Mg₆SSe₂Te₃ (No. 6), -2.4% (100) biaxial strain by DFT-PBEsol => volume per atom 28.2 Å^3/atom
Ga2AlAs2Sb (P3m1) by DFT (r2SCAN) => volume per atom 24.9 Å^3/atom
EuHfP₂O₈ (No. 12) by DFT (r2SCAN) => volume per atom 13.8 Å^3/atom
TiZr₇Ba₈O₂₄ (No. 221) by DFT (r2SCAN) => volume per atom 14.6 Å^3/atom
Cu₂ZnSi₀.₃₃₃Ge₀.₆₆₇Te₄ (No. 121), disordered solid solution by r2SCAN+rVV10 => volume per atom 26.6 Å^3/atom
Sc₂C₃N₆ (No. 12) by OFR2 => volume per atom 10.8 Å^3/atom
NaCl-type scandium monoselenide, -0.75% (110) biaxial strain by DFT (LDA) => volume per atom 18.9 Å^3/atom [measured: unstrained ScSe (Fm-3m): volume = 20.09 Å³/atom (diffraction)]
BiCaBaAsO₆ (No. 146) by MACE-MPA-0+D3(BJ) (machine-learned potential) => volume per atom 14.1 Å^3/atom
In₃MnLa₃Ge₂ (No. 189) by DFT (r2SCAN) => volume per atom 25.2 Å^3/atom
CdInGaTeSe3 (P1) by r2SCAN+rVV10 => volume per atom 29.0 Å^3/atom
GaKSi (No. 187) by DFT (r2SCAN) => volume per atom 27.0 Å^3/atom
ScAuBaS₃ (No. 11) by DFT (r2SCAN) => volume per atom 23.2 Å^3/atom
Ni₄BP (No. 123) by DFT (r2SCAN) => volume per atom 10.5 Å^3/atom
ZnCo₂Zr₂ (No. 71) by DFT (r2SCAN) => volume per atom 15.8 Å^3/atom
AlScIn2N4 (I4/mmm), at 8 GPa by DFT-PBEsol => volume per atom 10.9 Å^3/atom
Al₃P₂As (No. 119), +3% (001) biaxial strain by DFT (LDA) => volume per atom 21.4 Å^3/atom
CuSrKBr₅ (No. 15) by r2SCAN+U+rVV10 => volume per atom 34.8 Å^3/atom
tetrafluorogermane (No. 217), at 1 gigapascals by r2SCAN+D3(BJ) => volume per atom 14.2 Å^3/atom [measured: GeF4 (I-43m) at ambient pressure: volume = 16.50 Å³/atom (diffraction)]
ZrNbRuN3 (P6322) by HISS => volume per atom 10.8 Å^3/atom
Pt₅W (No. 123) by DFT-PBEsol => volume per atom 15.1 Å^3/atom
InAgFr₂Br₆ (No. 225) by HSEsol => volume per atom 33.0 Å^3/atom
Pt₂Co (No. 71) by DFT (r2SCAN) => volume per atom 14.1 Å^3/atom
WVSr₂O₆ (No. 225) by r2SCAN+U => volume per atom 12.4 Å^3/atom
BaCo2SnN2 (P-1) by DFT (r2SCAN) => volume per atom 18.5 Å^3/atom